Computed values

Li₅Fe₃F₁₂ (space group P1, #1)
functional: r2SCAN+U
remark: the magnetic order is undecided
largest atomic moment: 4.06 μB
magnetisation: 0.29 T
lead of parallel spins over the best other order: -20 meV per magnetic atom

LiSr₂BrO₆ (space group Fm3̄m, #225)
functional: r²SCAN
formation energy: -1.61 eV/atom

HgAl₂S₄ (space group I4̄, #82)
functional: r²SCAN
electronic permittivity by r2SCAN: 5.26

HfSeS (space group R3m, #160), start: r²SCAN
functional: G₀W₀@r2SCAN
least direct gap by G0W0 from r2SCAN: 2.80 eV
excess of the least direct gap over the band gap by G0W0 from r2SCAN: 0.97 eV

CsGaS₂-mC16 (space group C2/c, #15)
functional: SCAN
remark: doubtful
mean electron effective mass: 0.33 m_e

Y₂NiTe₆ (space group Amm2, #38)
functional: r2SCAN+rVV10
volume: 27.3 Å³/atom

BiMgO₂Br (space group Amm2, #38)
functional: r2SCAN+rVV10
formation energy: -1.89 eV/atom

LiYPt₂ (space group Fm3̄m, #225), wavelength: 633, thickness: 10
functional: PBEsol, for the best-conducting or the mean polarisation
remark: above a zero of ε1 at 3.32 eV that is too damped to count
energy of the lowest plasmon for the best-conducting or the mean polarisation: 11.43 eV

CaGaSi (space group P6̄m2, #187), wavelength: 480, thickness: 10
functional: r²SCAN
least plasma energy over polarisations: 3.55 eV
ratio of the second-greatest to the greatest of the three principal plasma energies: 1
reflectance at 480 nm: 48 %
plasmonic quality −ε1/ε2 at 480 nm: 0.00
lightness L*: 66
redness a*: -5

TlIF₄ (space group I4/mcm, #140)
functional: r²SCAN
net magnetic moment: 0.00 μB/atom

CaAg₄Zn₈ (space group I4/mmm, #139)
functional: a learned potential, quasi-harmonic to first order, on a structure that the potential relaxed and DFT didn't
mean linear thermal expansion at 300 K by a learned potential: 22.1 10⁻⁶/K
mean Grüneisen parameter at 300 K by a learned potential: 2.18
thermal pressure coefficient at 300 K by a learned potential: 5.30 MPa/K
thermal expansion along a at 300 K by a learned potential: 20.3 10⁻⁶/K
thermal expansion along b at 300 K by a learned potential: 20.3 10⁻⁶/K
thermal expansion along c at 300 K by a learned potential: 25.7 10⁻⁶/K

MgAuIn (space group P6̄2m, #189)
functional: r²SCAN
volume: 20.2 Å³/atom

CsFeSnS₃ (space group Fmmm, #69)
functional: r2SCAN+rVV10
volume: 27.1 Å³/atom

SrCl2 (space group P-421m)
functional: HSE06
calculated least direct gap: 6.63 eV
observed: SrCl2 (Fm-3m): band gap = 7.5 eV (Cl K and L2)

Sr₂Pd₂Al (space group Fdd2, #43)
functional: PBE
density: 5.49 g/cm³
energy above competing phases: -14 meV/atom
cohesive energy: 3.49 eV/atom
states at Fermi level: 0.57 per eV per atom

RbAg3Br4 (space group Pm-3m)
functional: PBE
mean electronic relative permittivity: 4.834
long-wavelength refractive index (mean over directions): 2.199
birefringence (extraordinary less ordinary index): 0.000

trinickel nitride (space group R3̄c, #167)
functional: phonons alone in PBEsol, at 300 K
mean free path of electrons at 300 K: 6.0 nm

K₂NiPdF₆ (space group P4/nbm, #125)
functional: r2SCAN+U
largest atomic moment: 1.72 μB
magnetisation: 0.00 T
lead of parallel spins over the best other order: -172 meV per magnetic atom

Lu2ThO4F2 (space group P-3m1)
functional: r²SCAN
density: 9.53 g/cm³
energy above competing phases: 43 meV/atom
cohesive energy: 7.20 eV/atom

rock-salt NbC (space group Fm-3m)
functional: PBEsol
bulk modulus: 321 GPa
observed: bulk modulus = 300 GPa (room-temperature experiment of Brown et al. 1966)

U₂BN₂ (space group I4/mmm, #139)
functional: r²SCAN
largest atomic moment: 1.01 μB
magnetisation: 0.00 T
size of the spin polarisation at Fermi level: 0.0 %
lead of parallel spins over the best other order: -27.5 meV per magnetic atom

NaLiTiSe₃ (space group Cm, #8)
functional: r²SCAN
net magnetic moment: 0.00 μB/atom

Mg₂SnS₄ (space group I4̄, #82)
functional: HSE06
calculated least direct gap: 3.20 eV
observed: Mg2SnS4 (orthorhombic, Pnma): band gap = 2.05 eV (approximate)

NBrCl4 (space group R3m)
functional: HSE06
calculated band gap: 2.97 eV